Within r²SCAN, potassium tetrabromoplatinate(II) [P4/mmm] (under biaxial strain of +2% in the (001) plane, other dimensions fixed) (remark: doubtful) is found to have a reciprocal of the direction-averaged inverse hole effective mass of 3.969 m0. B2 Ga2 Li2 O7 [C2] was studied in HSE06, where its mean atomic volume equals 12.1 Å3/atom. Within r²SCAN, Ac1 Mn1 O3 [Pm-3m] is found to have a largest site-resolved magnetic moment of 3.39 μB, a saturation magnetization of 0.75 T and an abs((N_↑ − N_↓)/(N_↑ + N_↓)) at E$_{F}$ of 100 %. tetragonal thallium indium ditelluride was studied in GGA-PBE, where its density ρ equals 6.87 g/cm3, its energy above the convex hull of competing phases equals -58 meV/atom and its cohesive energy (E$_{coh}$) equals 2.66 eV per atom. CsHg2AlTe4 [I-42d] was studied in GGA-PBE, where its net magnetization equals 0.00 μB per atom. rock-salt scandium arsenide [Fm-3m] was studied in GGA-PBEsol (remark: without LO-TO splitting), where its highest phonon wavenumber at q = 0 (without LO–TO splitting) equals 248 1/cm. SbTeBr [Pnma] was studied in r2SCAN+rVV10, where its lowest zone-center optical phonon frequency equals 21 1/cm and its maximum phonon frequency ω$_{max}$ at Γ (with NAC) equals 180 1/cm. Within r²SCAN, Co2 Rh1 Si2 Y1 [Imma] is found to have a density ρ of 7.19 g/cm3, an energy above the convex hull of competing phases of 19 meV/atom, a cohesive energy (E$_{coh}$) of 5.52 eV per atom and a DOS at E$_{F}$ of 0.20 per eV per atom. Within PET-MAD (on structures that it relaxed, not DFT), Fe2 La1 Si2 (001) [I4/mmm] is found to have an E$_{a}$(NH$_{3}$(g) dissociative adsorption, MLIP//MLIP) of 0.12 eV and an activation energy for NH$_{3}$* dissociation (ML potential energies and geometries) of 0.97 eV. Ga1 Ge1 P1 Si1 [R3m] was studied in HSE06, where its static k value equals 11.9. Within WC, layered lithium cobalt oxide [R-3m] (under biaxial strain of -3% in the (10-10) plane, other dimensions fixed) (remark: doubtful) is found to have a reciprocal of the direction-averaged inverse hole effective mass of 3.550 m0. Within r²SCAN, yttrium antimonide [P6$_{3}$/mmc] is found to have a net magnetization of 0.00 μB per atom. Be1 Cr1 Fe1 O4 [Pnma] was studied in r²SCAN, where its density ρ equals 4.67 g/cm3, its energy above the convex hull of competing phases equals 52 meV/atom and its cohesive energy (E$_{coh}$) equals 5.61 eV per atom. Ta3C2 [P63/mmc] was studied in r²SCAN, where its net magnetization equals 0.00 μB per atom. Ba1 S3 Te1 [R3c] was studied in r²SCAN, where its density ρ equals 3.90 g/cm3, its energy above the convex hull of competing phases equals 43 meV/atom and its cohesive energy (E$_{coh}$) equals 3.66 eV per atom. Within r²SCAN, Al1 Ba1 F6 Rb1 [P3m1] is found to have a theoretical energy band gap of 8.75 eV. antifluorite sodium telluride was studied in GGA-PBEsol, where its density ρ equals 3.023 g/cm3, its mean nearest-neighbour (NN) spacing equals 3.140 angstrom, its unit cell dimension a equals 7.252 angstrom and its mean distance d$_{avg}$ of the 4 nearest atoms from the Na site equals 3.140 angstrom. In the lab, it shows a density of 2.9 g/cm³ and a = 7.314 Å (antifluorite). Within r2SCAN+rVV10, Li5 Pt2 [Ibam] is found to have a largest plasma energy ħω_p along any direction of 4.78 eV and a ħω_p,max − ħω_p,min of 0.38 eV. Within G₀W₀@r2SCAN, F3 Ge1 [P2$_{1}$] is found to have a theoretical difference between the direct and fundamental G0W0 band gaps without excitonic effects of 0.00 eV. As3 Mo1 Na3 Rh2 [P2$_{1}$/m] was studied in PET-OMAD, where its isochoric thermal pressure coefficient γ$_{V}$ (ML potential, 300 K) equals 2.33 MPa/K. KSb(PO4)2 [R-3] was studied in r2SCAN+rVV10 (remark: without LO-TO splitting), where its highest phonon wavenumber at q = 0 (without LO–TO splitting) equals 1294 1/cm. Within GGA-PBE, ordered Sn$_{0.0625}$Ge$_{0.0625}$Si$_{0.875}$ [P-42m] (-0.8% biaxial strain parallel to (001)) is found to have a unit cell dimension a of 5.510 angstrom, a cell parameter along the c axis of 11.17 angstrom, a density ρ of 2.861 g/cm3, a mean nearest-neighbour (NN) spacing of 2.384 angstrom, a minimum distance from Si to its nearest neighbors of 2.365 angstrom and a longest Si–X distance (X = first-shell neighbor) of 2.542 angstrom. Within PET-MAD-S 1.6 (machine-learned potential), CsO [Immm] (-1.2% biaxial strain in the (001) plane) is found to have a mean atomic volume of 25.8 Å3/atom. In the lab, unstrained CsO (Immm) shows a volume of 26.11 Å³/atom (diffraction). F3 H2 N1 Zn2 [Pnma] was studied in r2SCAN+rVV10, where its net magnetization equals 0.00 μB per atom.